We ran r2SCAN meta-GGA on Ca1 Mg2 Pd2 (space group I4/mmm) and found that its atomic volume is 20.8 Å³ per atom.
We ran r2SCAN meta-GGA on Rb₅(HF₂)F₄·2H₂O (space group Pccn) and found that its atomic volume is 15.6 Å³ per atom.
We ran DFT (PBEsol) on RhCuAs (space group F-43m) and found that its atomic volume is 15.0 Å³ per atom.
When ordered In₀.₂Ga₀.₈P₀.₆As₀.₄ (space group R3m) is calculated with GFN1-xTB (tight binding), the atomic volume is 23.4 Å³ per atom.
We ran HSE06 hybrid DFT on dilead molybdate (space group I4mm) and found that its atomic volume is 19.5 Å³ per atom. As measured, Pb2MoO5 (C2/m) has a volume of 17.19 Å³/atom (293 K, diffraction).
When CsAgBr3 (space group I4/mmm) is calculated with PET-OMat-S (machine-learned potential), the atomic volume is 35.1 Å³ per atom.
We ran r2SCAN+rVV10 on C₁₃H₂₀O₃ (space group P-1) and found that its atomic volume is 7.7 Å³ per atom.
We ran r2SCAN meta-GGA on As2 S1 Si1 Y4 (space group P2/m) and found that its atomic volume is 24.0 Å³ per atom.
When V3CrMn2 (space group P4/mmm) is calculated with r2SCAN meta-GGA, the atomic volume is 12.8 Å³ per atom.
We ran PET-OMat-S+D3(BJ) (machine-learned potential) on ordered Mg₀.₅Zn₀.₅Se (space group Pm) and found that its atomic volume is 24.3 Å³ per atom.
When ZrCo2 (space group P63/mmc) is calculated with r2SCAN meta-GGA, the atomic volume is 14.0 Å³ per atom. In experiments on ZrCo2 (Fd-3m), the volume is 13.89 Å³/atom (diffraction).
When Mn2 Rh1 V1 (space group P4/mmm) is calculated with r2SCAN meta-GGA, the atomic volume is 13.7 Å³ per atom.
When BiVO4 (space group Cmcm) is calculated with PET-MAD-S 1.6 (machine-learned potential), the atomic volume is 16.1 Å³ per atom. Measurements on BiVO4 (Pbcn) find a volume of 13.44 Å³/atom (diffraction).
When K1 Na1 Rb1 Sb1 (space group P-3m1) is calculated with DFT (PBEsol), the atomic volume is 38.4 Å³ per atom.
We ran r2SCAN+U on Ca2 Mn1 O3 (space group I4/mmm) and found that its atomic volume is 12.8 Å³ per atom.
We ran MS-PBEl on B1 tantalum carbide (under biaxial strain of -0.5% in the (110) plane) and found that its atomic volume is 11.0 Å³ per atom. Experimentally, unstrained TaC (Fm-3m) has a volume of 11.04 Å³/atom (diffraction).